Computed values

According to HSE, Sr2IrIn2 (C2/m, no. 12) has an atomic volume of 29 Å3/atom.

According to r²SCAN-L, InSnSb (P3m1, no. 156) has an atomic volume of 30 Å3/atom.

At the PET-OMat-S (machine-learned potential) level, Ti3RuRh2 (P4/mmm, no. 123) shows an atomic volume of 15 Å3/atom.

At the AM05 level, MgScRhSn (F-43m, no. 216) shows an atomic volume of 18 Å3/atom.

At the r²SCAN level, BaSr2SnO5 (Immm, no. 71) shows an atomic volume of 16 Å3/atom.

At the r²SCAN level, ordered Ba2.5Sr0.5LaIn4 (I4/mmm, no. 139) (biaxially strained by +1% in the (100) plane) shows an atomic volume of 37 Å3/atom.

At the r²SCAN+rVV10 level, C8H16CuN2O5 (Pmmn) shows an atomic volume of 8 Å3/atom.

At the r²SCAN+rVV10 level, BaMnPuSe4 (P21/m, no. 11) shows an atomic volume of 27 Å3/atom.

According to r²SCAN, Y3Mn2Ge7 (Cmmm) has an atomic volume of 19 Å3/atom.

At the HSE level, Hf3PdNi2 (P4/mmm, no. 123) shows an atomic volume of 17 Å3/atom.

At the r²SCAN level, Ba2Mg6PdGa (R-3m, no. 166) shows an atomic volume of 28 Å3/atom.

At the r²SCAN level, LaNi2Ag3 (P6/mmm, no. 191) shows an atomic volume of 18 Å3/atom.

At the r²SCAN level, ScZr5Al3 (P63/mcm, no. 193) shows an atomic volume of 21 Å3/atom.

At the r²SCAN+rVV10 level, Cd5O4(OH)2 (P-3m1, no. 164) shows an atomic volume of 12 Å3/atom.

At the AM05 level, zinc-blende HgSe (F-43m) shows an atomic volume of 30 Å3/atom. As measured, HgSe (F-43m) has a volume of 27.98 Å³/atom (diffraction).

According to r²SCAN, Ba3RuO7 (P4/mbm, no. 127) has an atomic volume of 16 Å3/atom.

At the r²SCAN level, RuCoNiAl3 (P3m1, no. 156) shows an atomic volume of 12 Å3/atom.

At the r²SCAN level, CoAu2Cu3Sn6 (P3m1, no. 156) shows an atomic volume of 20 Å3/atom.

At the r²SCAN level, LuTaSe4 (P2/c) shows an atomic volume of 24 Å3/atom.

According to GAM, LiSbSe2 (R-3m, no. 166) has an atomic volume of 25 Å3/atom.

At the GGA-PBEsol level, RbVN2 (Fd-3m, no. 227) shows an atomic volume of 17 Å3/atom.

According to r²SCAN+rVV10, TlRhO2(OH)2 (Pm, no. 6) has an atomic volume of 11 Å3/atom.

At the MACE-MPA-0 (machine-learned potential) level, TaCoIr2 (I-4m2, no. 119) shows an atomic volume of 14 Å3/atom.

At the r²SCAN level, Sm4GaSbS9 (Aea2, no. 41) shows an atomic volume of 23 Å3/atom. Experiment gives it a volume of 22.52 Å³/atom (293 K, diffraction).

At the rSCAN level, L10 MnPd shows an atomic volume of 15 Å3/atom. When it is measured, the volume is 14.84 Å³/atom (diffraction).

At the r²SCAN level, LaIr3B2 (P6/mmm) shows an atomic volume of 14 Å3/atom. In experiments on LaIr3B2 (P6/mmm), the volume is 13.82 Å³/atom (diffraction).

According to HSE, Zn5Ir6Al (Immm, no. 71) has an atomic volume of 14 Å3/atom.

According to HISS, Hf4PdGa (I422) has an atomic volume of 20 Å3/atom.

At the r²SCAN+U level, Li3Fe2HP4O14 (P-1, no. 2) shows an atomic volume of 11 Å3/atom.

According to r²SCAN+D3(BJ), PtSSe (R3m, no. 160) (ordered R3m structure with 12% unlike-atom pairs) has an atomic volume of 20 Å3/atom.

According to r²SCAN, SrRh2Se4 (P-6) has an atomic volume of 21 Å3/atom.

At the r²SCAN level, Mg3Pd2AgIn3 (P-62m) shows an atomic volume of 19 Å3/atom.